DFT results

1. Nb2ZrC3 in P-3m1: GGA-PBEsol phonon-limited resistivity at 300 K 22.4 μΩ cm
2. beta-V2O5 in P21/m: r2SCAN, of the electrons alone, at long wavelengths birefringence 0.634, refractive index 2.472; vs experimental value: V2O5 (Pmmn): refractive index = 2.42
3. Co₃SmB₂ in P6/mmm, without spin polarization: GGA-PBE shear modulus 116 GPa, Young's modulus 292 GPa
4. VTi₃CN₃ in P4mm: GGA-PBEsol density of states within about 0.2 eV of the Fermi level 0.471 states/eV per atom, shear modulus (Hill average) 198.9 GPa, Young's modulus (Hill average) 488.5 GPa, elastic constant C11 548.0 GPa, elastic constant C12 210.6 GPa, elastic constant C13 134.5 GPa
5. NbSnS₂ in P6₃/mmc: rev-vdW-DF2 volume 21.0 Å³ per atom; vs experimental value: volume = 20.78 Å³/atom (diffraction)
6. AcPtSi in P4/nmm: r2SCAN+rVV10 magnetic moment 0.00 μB per atom
7. Cu₃NaSe₂ in C2/m: r2SCAN+rVV10 density 5.87 g/cm³, cohesive energy 3.58 eV/atom
8. IrCr₆Si in Pm3̄: time-dependent LDA main peak of electron energy loss by TDDFT 23.4 eV
9. half-Heusler TiFeTe: r2SCAN meta-GGA static dielectric constant 35.4
10. FeLi₂O₃ in P1̄: PBEsol+DMFT at 600 K magnetic ions' share of the states at the poorer edge of that gap 46 %
11. Ga₂ScYN₄ in P4mm: r2SCAN meta-GGA formation energy -1.07 eV per atom
12. Ni₃Ta₂ in I4/mmm: r2SCAN meta-GGA largest atomic moment 0.45 μB, magnetisation 0.18 T, size of the spin polarisation at Fermi level 4 %, lead of parallel spins over the best other order 4.4 meV per magnetic atom
13. PtSc2MoO6 in Cmmm: HSE06 hybrid DFT calculated least direct gap 2.10 eV
14. Be₂IrMn in Fm3̄m: r2SCAN meta-GGA density 10.30 g/cm³, cohesive energy 5.02 eV/atom, states at Fermi level 0.208 per eV per atom
15. cubic V₃Si: GGA-PBEsol volume 12.6 Å³ per atom; vs experimental value: volume = 13.24 Å³/atom (diffraction)
16. Nb₂O₅ in P4₁2₁2: r2SCAN with independent particles and HSE06's gap, where absorption reaches 1 per μm (remark: by direct transitions alone, 0.99 eV above the indirect gap) photon energy at which absorption reaches 1 per μm 4.61 eV
17. Ta7V2O9 in P2/m: GGA-PBE magnetic moment 0.00 μB per atom
18. La4Y2O9 in R3: r2SCAN meta-GGA calculated smallest direct gap 4.532 eV
19. BeNa₂P₂O₇ in C2: HSE06 hybrid DFT calculated least direct gap 6.87 eV, density 2.45 g/cm³, energy above competing phases 21 meV/atom
20. Ti₂PbCaO₆ in Amm2, wavelength: 1064: at 1064 nm, r2SCAN carried to HSE06's gap by Miller's rule phase-matched effective d at 1064 nm in the best direction 11.47 pm/V, phase-matched d²/n³ at 1064 nm 12.36 pm²/V², powder's d at 1064 nm 12.02 pm/V, largest d for like polarisations at 1064 nm 15.20 pm/V
21. AuBa₂Li₆ in P3̄m1: r2SCAN+rVV10 volume 28.8 Å³ per atom
22. Cu₂PtNi in I4/mmm: EAM (force field) (remark: without LO-TO splitting) highest zone-center phonon 277 cm⁻¹
23. cubic perovskite MgRbH₃: r2SCAN meta-GGA density 2.72 g/cm³, energy above competing phases 8 meV/atom, cohesive energy 2.22 eV/atom
24. Pt/BaZrO₃ (BO₂ termination, ε = +0%): PBEsol dead layer 0.343 Å of SiO₂, work of separation 2.03 J/m²